Simulation summary

| Crystal | Space group | System | Theory | Remark | Result | lab value |
|---|---|---|---|---|---|---|
| V6InSb | Pm-3 | - | WC | - | density of states within about 0.2 eV of the Fermi energy 1.573 states/eV per atom | - |
| Ti3Ag | Pm-3n | -1% biaxial strain in the (001) plane | r2SCAN meta-GGA | - | density of states within about 0.2 eV of the Fermi energy 1.088 states/eV per atom; elastic strain energy 2.637 meV per atom; mean in-plane stress σ∥ (positive = tensile) -2.588 GPa | - |
| BaMg2Ge2 | I4/mmm | - | BEEF-vdW | - | density of states within about 0.2 eV of the Fermi energy 0.344 states/eV per atom | - |
| V2ZnCu | P4mm | on the lattice of V2AuCu | MS2 | - | density of states within about 0.2 eV of the Fermi energy 0.980 states/eV per atom; average Fermi velocity 3.282 10⁵ m/s | - |
| NiZn2In | P63/mmc | on the lattice of NiZn2Al | DFT (PBEsol) | - | density of states within about 0.2 eV of the Fermi energy 0.242 states/eV per atom | - |
| TiPd | Pmma | on the lattice of TiAg | DFT-LDA | - | density of states within about 0.2 eV of the Fermi energy 1.332 states/eV per atom; average Fermi velocity 2.523 10⁵ m/s | - |
| PtAu3 | C2/m | - | HSE06 hybrid DFT | - | density of states within about 0.2 eV of the Fermi energy 0.292 states/eV per atom; average Fermi velocity 9.735 10⁵ m/s | - |
| TaNbMo4 | P-3m1 | - | r2SCAN meta-GGA | - | density of states within about 0.2 eV of the Fermi energy 0.482 states/eV per atom; intraband plasma frequency ωp (isotropic average) 7.558 eV; Drude ħω_p (ab-plane component) 7.554 eV; ħω_p,c 7.567 eV; direction-averaged ρλ 7.591 10⁻¹⁶ Ω m²; product of resistivity and electron mean free path in the ab plane 7.726 10⁻¹⁶ Ω m² | - |
| Ti3Mo3Si4 | Amm2 | - | HSE06 hybrid DFT | - | density of states within about 0.2 eV of the Fermi energy 0.512 states/eV per atom | - |
| CaMn2P2 | I4/mmm | +1% biaxial strain in the (001) plane | DFT (PBEsol) | - | density of states within about 0.2 eV of the Fermi energy 0.746 states/eV per atom; spin polarization near the Fermi level -37.92 %; maximum atom-resolved spin moment 0.971 μ_B; spin-orbit-induced magnetic anisotropy energy (positive for an easy axis) 0.040 meV per atom; magnetocrystalline anisotropy energy density (positive for an easy axis) 0.440 MJ/m³; orbital magnetic moment of the most magnetic element 0.010 μ_B | unstrained CaMn2P2 (P-3m1): ordered moment 4.2 μB (single crystal, for Mn, 6 K, single-crystal neutron diffraction) |
| BaIrSnO6 | P312 | - | rev-vdW-DF2 | not the ground state | density of states within about 0.2 eV of the Fermi energy 0.429 states/eV per atom; spin polarization near the Fermi level 48.34 %; maximum atom-resolved spin moment 1.359 μ_B | - |
| TaNbMo | Imma | - | HSE06 hybrid DFT | - | density of states within about 0.2 eV of the Fermi energy 0.349 states/eV per atom | - |
| Pd2Fe3Ni2 | R3m | - | r2SCAN+rVV10 | - | density of states within about 0.2 eV of the Fermi energy 0.877 states/eV per atom; spin polarization near the Fermi level -67.81 %; maximum atom-resolved spin moment 3.126 μ_B | - |
| Mn2PtSn | F-43m | - | DFT (PBEsol) | not the ground state | density of states within about 0.2 eV of the Fermi energy 0.940 states/eV per atom; average Fermi velocity 1.306 10⁵ m/s; spin polarization near the Fermi level 88.51 %; modulus of rigidity (Hill average) 34.46 GPa; polycrystalline Young's modulus (Hill) 88.22 GPa; elastic constant C11 73.99 GPa | - |
| (11-20) Hf2ZnN surface | R-3m | 4.8 Å film | DFT-LDA | - | density of states within about 0.2 eV of the Fermi energy 0.541 states/eV per atom | - |
| (010) VNiGe surface | P21/m | 8.1 Å film | r2SCAN+rVV10 | - | density of states within about 0.2 eV of the Fermi energy 0.830 states/eV per atom | - |